DFT results

Within DFT (r2SCAN), Gd3Rh2B2N3 (I4/mmm) is found to have an atomic volume of 13.5 Å³ per atom.

Within r2SCAN+rVV10, AgCaTeF (P4/nmm) is found to have an atomic volume of 20.4 Å³ per atom.

Within DFT (PBEsol), W2AgPt (Pmm2) is found to have an atomic volume of 15.4 Å³ per atom.

Sr2ZnN2 (I4/mmm) ((001) in-plane biaxial strain of +2.25%) was studied in PET-MAD-S 1.6 (machine-learned potential), where its atomic volume equals 19.6 Å³ per atom. In experiments on unstrained Sr2ZnN2 (I4/mmm), the volume is 19.24 Å³/atom (diffraction).

Within DFT (r2SCAN), D022 VNi3 is found to have an atomic volume of 10.8 Å³ per atom. As measured, VNi3 (I4/mmm) has a volume of 11.14 Å³/atom (diffraction).

MgTa3O5 (P-1) was studied in DFT (r2SCAN), where its atomic volume equals 11.9 Å³ per atom.

NbP (Fm-3m) was studied in r2SCAN+rVV10, where its atomic volume equals 16.1 Å³ per atom.

Tl5BiO4 (P1) (without spin polarization) was studied in DFT (r2SCAN), where its atomic volume equals 24.2 Å³ per atom.

Within DFT (r2SCAN), Li2Ir (P63/mmc) is found to have an atomic volume of 14.5 Å³ per atom.

Within DFT (PBEsol), NaAu2Sb (Fm-3m) is found to have an atomic volume of 19.8 Å³ per atom.

c-BN ((001) in-plane biaxial strain of +1%) was studied in DFT (PBEsol), where its atomic volume equals 6.0 Å³ per atom. In the lab, unstrained BN (F-43m) shows a volume of 5.91 Å³/atom (diffraction).

Within rev-vdW-DF2, graphite (C) (P63/mmc) is found to have an atomic volume of 8.7 Å³ per atom. As measured, it has a volume of 8.82 Å³/atom (diffraction).